DFT results

Measurements on B (R-3m) find a volume of 7.32 Å³/atom (diffraction). When α-B (R-3m) is calculated with PET-OMAD-S (machine-learned potential), the volume is 7.2 Å3/atom. When GdCu3Mn4O12 (Im-3) is calculated with r2SCAN+U, the 5d orbital population per Gd atom (occupied states) is 1.1, the centroid of the occupied Gd 5d PDOS (E<sub>F</sub> = 0) is -4.36 eV, the 4f orbital population per Gd atom (occupied states) is 7.1, the centroid of the occupied Gd 4f PDOS (E<sub>F</sub> = 0) is -3.79 eV, the 3d orbital population per Cu atom (occupied states) is 9.2 and the centroid of the occupied Cu 3d PDOS (E<sub>F</sub> = 0) is -4.25 eV. When K6NiC8 (I4/mmm) is calculated with the Bethe-Salpeter equation (on r2SCAN's bands), the E<sub>b</sub>^BSE (lowest singlet exciton) is 1.224 eV, the energy offset ΔE of the lowest optically bright exciton from the lowest singlet state is 0.000 meV, the energy of the first non-dark singlet exciton relative to the lowest singlet is 0.000 meV, the total oscillator strength per unit volume of the lowest-energy bright exciton is 0.20 per nm³, the oscillator strength of the first bright exciton along its strongest polarization direction is 0.6 per nm³ and the exciton singlet–triplet splitting is 361.0 meV. We ran r2SCAN+U on gamma-MnO(OH) (P21/c) and found that its C11 is 204 GPa, its C12 is 50.8 GPa, its C13 is 90.2 GPa, its C22 is 164 GPa, its C23 is 56.4 GPa and its C33 is 262 GPa. When PdTi2S6 (P-1) is calculated with r2SCAN+rVV10, the area-normalized exfoliation energy is 21.5 meV/Å², the exfoliation energy is 75 meV per atom, the ionisation energy of the monolayer is 5.78 eV and the monolayer electron affinity is 5.33 eV. We ran r2SCAN on AlGa<sub>4</sub>Au<sub>3</sub>La<sub>2</sub> (P-4m2) (remark: metallic, and in good metals electrons carry most of the heat) and found that its longitudinal sound velocity v<sub>L</sub> is 3.96 km s⁻¹, its S-wave velocity V<sub>S</sub> is 1.99 km s⁻¹, its average elastic wave velocity v<sub>m</sub> is 2.23 km s⁻¹, its characteristic Debye temperature Θ is 242 K and its κ<sub>ph</sub>,min is 0.59 W m⁻¹ K⁻¹. When Ir<sub>3</sub>Ni<sub>4</sub> (I4/mmm) is calculated with r2SCAN, the crystallographic density D<sub>x</sub> is 15.59 g/cm3, the decomposition energy ΔE<sub>d</sub> (compound minus competing phases) is 76 meV per atom, the cohesion energy is 5.65 eV per atom and the N(E<sub>F</sub>) is 1.11 per eV per atom. When PuBrCl<sub>2</sub> (Cc) is calculated with r2SCAN+rVV10, the volume is 32.5 Å3/atom.